With MACE-MPA-0 (machine-learned potential), we obtain for Zr2Ni2GeSi (space group P4mm) a lowest optical phonon at the zone centre (negative if imaginary) of 126.5 cm⁻¹. Calculations on trigonal yttrium bismuth iridium oxide (YBiIrO6) (space group P-31c) with r2SCAN meta-GGA (remark: has imaginary modes) yield a most imaginary phonon frequency of -53 cm-1. Calculations on monoclinic cerium titanium sulfide (Ce8TiS17) (space group C2/m) with r2SCAN meta-GGA yield a mean Bader basin volume (Ce) of 18.4 Å³, a mean Bader basin volume (Ti) of 8.8 Å³ and a mean Bader basin volume (S) of 26.0 Å³. With rev-vdW-DF2, we obtain for trigonal silicon phosphide (SiP) (space group P-3m1) (+2% isotropic strain within the (0001) plane) a volume of 20.7 Å³ per atom. In experiments on unstrained SiP (Cmc21), the volume is 20.64 Å³/atom (293 K, diffraction). Calculations on cubic IrP3(100) with a cubic GeTe(100) overlayer with r²SCAN+rVV10 with HSE06 band edges yield a valence offset (film less substrate) of -0.196 eV and a conduction offset (film less substrate) of -0.610 eV. With r²SCAN+rVV10, we obtain for orthorhombic strontium aluminum arsenide (Sr3AlAs3) (space group Cmce) (absolute temperature 600 K) a lattice thermal conductivity (a) of 0.98 W/(m K), a lattice thermal conductivity (b) of 0.88 W/(m K) and a lattice thermal conductivity (c) of 1.1 W/(m K). Calculations on O vacancy in KMgP3O9 (space group P-6c2) (site 12l at 0.07 0.41 0.12, in the growth that favours it most) with r²SCAN with HSE06 band edges (remark: further charges may be stable) yield a formation energy with Fermi level at valence band top (charge +2) of -1.95 eV, a formation energy with Fermi level at valence band top (charge +1) of -0.60 eV and a formation energy with Fermi level at valence band top (charge 0) of 1.11 eV. Calculations on rhombohedral scandium rhodium silicide (ScRh3Si7) (space group R-3c) with r2SCAN meta-GGA yield a bulk modulus of 173 GPa. Calculations on a (1 1 0) slab of tetragonal Pd-Cu-Zn-Al compound PdCuZnAl (space group P4mm) (10.7 Å thick film) with HSE06 hybrid DFT yield a calculated band gap of 0.00 eV. With r2SCAN meta-GGA, we obtain for orthorhombic Hf3Ge2P (space group Immm) a mean interband ε2 from 800 to 2500 nm of 16. With r²SCAN+U, we obtain for orthorhombic iron gallium fluoride (FeGaF5) (space group Immm) a mean Bader charge (Fe) of 1.63 e, a mean Bader charge (Ga) of 2.24 e and a mean Bader charge (F) of -0.77 e. Calculations on BiRhI6 (space group C2) with HSE06+D3(BJ) yield a calculated smallest direct gap of 2.001 eV, a shear modulus (Hill average) of 8.25 GPa, a Young's modulus (Hill average) of 21.18 GPa and a Poisson's ratio (Hill average) of 0.284. Calculations on trigonal Ti3H5O (space group P-3m1) with r2SCAN meta-GGA yield a volume of 7.8 Å³ per atom. With r2SCAN meta-GGA, we obtain for tetragonal SrNi2Si2N (space group I4/mmm) a volume of 14.4 Å³ per atom. With r2SCAN meta-GGA, we obtain for monoclinic Pd-In-Al compound Pd2InAl (space group P21) an electrons per atom (filled shells, Al 3p) of 2.1 and a band centre from the Fermi level (filled shells, Al 3p) of -3.66 eV. With r²SCAN+U, we obtain for the (001) surface of ScVO3 (space group Pnma) (ending in O over 2 O and Sc, from the bulk band edges) a surface ionization energy of 4.43 eV.